TaIr (space group P4/mmm) by SevenNet-l3i5 (machine-learned potential) -> lowest optical-branch frequency at the BZ center (negative for an imaginary mode) 68.28 cm⁻¹
PbFCl-type YSF by r2SCAN -> cell volume per atom 16 A^3/atom; vs experiment: YSF (P63/mmc): volume = 19.75 Å³/atom (diffraction)
ScIn3AlN5 (space group R3m) by TM -> hole effective mass m_h* harmonically averaged over directions 0.490 mₑ
LaPtCuAl5 (space group Imm2) by r2SCAN -> CIE 1976 lightness 82, CIELAB a* (+ red, − green) -3, CIELAB b* 1, chroma in the CIE L*a*b* colour space 3
Li2In2GeSe6 (space group Cc) by r2SCAN+rVV10 -> energy above hull (E_hull) 5 meV per atom, cohesion energy 3.44 eV per atom, crystallographic density D_x 4.63 g/cm³; vs experiment: density = 4.642 g/cm³ (monoclinic, X-ray density)
Fe6Al2B (space group Fm-3m) by r2SCAN -> μ_Fe 2.43 Bohr magnetons, μ_Al -0.14 Bohr magnetons, μ_B -0.23 Bohr magnetons
cubic BaNbO3 by r2SCAN -> vibrational Helmholtz energy A_vib at 50 K 57 meV per atom, vibrational Helmholtz energy A_vib at 100 K 55 meV per atom, vibrational Helmholtz energy A_vib at 200 K 45 meV per atom, vibrational Helmholtz energy A_vib at 298 K 26 meV per atom, vibrational Helmholtz energy A_vib at 600 K -68 meV per atom, vibrational Helmholtz energy A_vib at 1000 K -251 meV per atom
In3TiAl2Sb6 (space group Pmm2) by PBEsol -> lowest optical-branch frequency at the BZ center (negative for an imaginary mode) 26.70 cm⁻¹
NaInI4 (space group P21/c) by HSE06 -> calculated band gap E_g 3.3 eV
V6GaSn (space group Pm-3) by r2SCAN -> unscreened Drude plasma energy 1.92 eV, lowest plasmon energy 18.61 eV, solar absorptance of an opaque sample 43 %, visible transmittance T_vis at a film thickness of 10 nm 16 %, mean imaginary dielectric constant ε₂ due to interband transitions at wavelengths of 800 to 2500 nm 42
Ca2InVO6 (space group P21/c), free holes by HSE06+SOC -> Seebeck coefficient α for a doping density of 1e+18/cm³ at 300 K 743 μV/K, Seebeck coefficient α for a doping density of 1e+19/cm³ at 300 K 545 μV/K, Seebeck coefficient α for a doping density of 1e+20/cm³ at 300 K 351 μV/K, Seebeck coefficient α for a doping density of 1e+21/cm³ at 300 K 174 μV/K
Sc4Ir2CuZn (space group R-3m) by r2SCAN -> DOS at E_F with SOC 0.62 per eV per atom, cohesive energy with SOC 5.03 eV per atom
ZnCdAlGa3O8 (space group P-1) by MACE-MPA-0 (machine-learned potential) -> VRH shear modulus G 71.22 GPa, Hill-averaged Young's modulus 187.7 GPa, maximum zone-centre vibrational frequency of the computational cell 655.7 cm⁻¹, energy relative to the composition-weighted average of ZnCdGa4O8 and ZnCdAl4O8 in their C2/m forms -4.793 meV per atom, ν (Hill average) 0.318, isotropic aggregate V_P 6.779 km s⁻¹
Mg8RhIr2 (space group Immm) by r2SCAN -> optical reflectivity R at 450 nm 51 %, optical reflectivity R at 550 nm 59 %, optical reflectivity R at 633 nm 61 %, optical reflectivity R at 650 nm 61 %
Sr2BiInO6 (space group Pn-3) by r2SCAN -> 5p-projected electron count per In site in the occupied bands 0.7, occupied In 5p band center relative to the valence band maximum -2.89 eV, 2p-projected electron count per O site in the occupied bands 5.1, occupied O 2p band center relative to the valence band maximum -1.53 eV
Li2CeN2 (space group P-3m1), free holes by HSE06+SOC -> Seebeck coefficient α for a doping density of 1e+18/cm³ at 300 K 550 μV/K, Seebeck coefficient α for a doping density of 1e+19/cm³ at 300 K 354 μV/K, Seebeck coefficient α for a doping density of 1e+20/cm³ at 300 K 172 μV/K, Seebeck coefficient α for a doping density of 1e+21/cm³ at 300 K 84 μV/K
α-Hf, ε_biax = -1% in the (10-10) plane by PET-MAD-S 1.6 (machine-learned potential) -> lowest optical-branch frequency at the BZ center (negative for an imaginary mode) 77.79 cm⁻¹
Ti (space group P6/mmm), +1% uniaxial strain along [0001] by PET-OMat-S (machine-learned potential) -> strain energy per atom 1.434 meV per atom, uniaxial normal stress (compression negative) 2.634 GPa
Pt2PdB (space group Imma) by PBEsol -> density of electronic states g(E) within roughly 0.4 eV on either side of the Fermi level 0.535 states/eV per atom, VRH shear modulus G 48.39 GPa, Hill-averaged Young's modulus 135.3 GPa, ν (Hill average) 0.398, isotropic aggregate V_P 4.217 km s⁻¹, S-wave velocity of the polycrystalline material 1.739 km s⁻¹
BaNi2SnSb (space group P4/nmm) by r2SCAN -> EFG V_zz (Ba) 2.79 ×10²¹ V/m², (V_xx − V_yy)/V_zz at the Ba site 0.00, Ba quadrupolar coupling constant C_Q (absolute value) 15.9 MHz, highest-frequency Ba NQR line 7.96 MHz, EFG V_zz (Sn) -14.4 ×10²¹ V/m², (V_xx − V_yy)/V_zz at the Sn site 0.00
BeAl2SiN4 (space group I-42m) by r2SCAN -> stiffness coefficient c11 332 GPa, stiffness coefficient c12 154 GPa, stiffness coefficient c13 160 GPa, stiffness coefficient c33 358 GPa, stiffness coefficient c44 210 GPa, stiffness coefficient c66 203 GPa
I-42d AgAlSe2(101) on Pa-3 RuSe2(100) by r2SCAN+rVV10 with HSE06 band edges -> VBO (AgAlSe2 relative to RuSe2) -0.07 eV, CBO (AgAlSe2 relative to RuSe2) 1.02 eV
C7H8CuN4S2 (space group P-1) by r2SCAN+rVV10 -> mean Bader effective charge Q_B of Cu 0.87 e, mean Bader effective charge Q_B of C 0.38 e, mean Bader effective charge Q_B of N -1.06 e, mean Bader effective charge Q_B of H 0.18 e, mean Bader effective charge Q_B of S -0.35 e
diamond cubic Si (space group Fd-3m), As on Si's site next to interstitial F by HSE06 -> pairing energy for (As(Si)–F(i))•• from As(Si)• + F(i)• (positive if bound) -0.33 eV, pairing energy for (As(Si)–F(i))× from As(Si)• + F(i)′ (positive if bound) 0.76 eV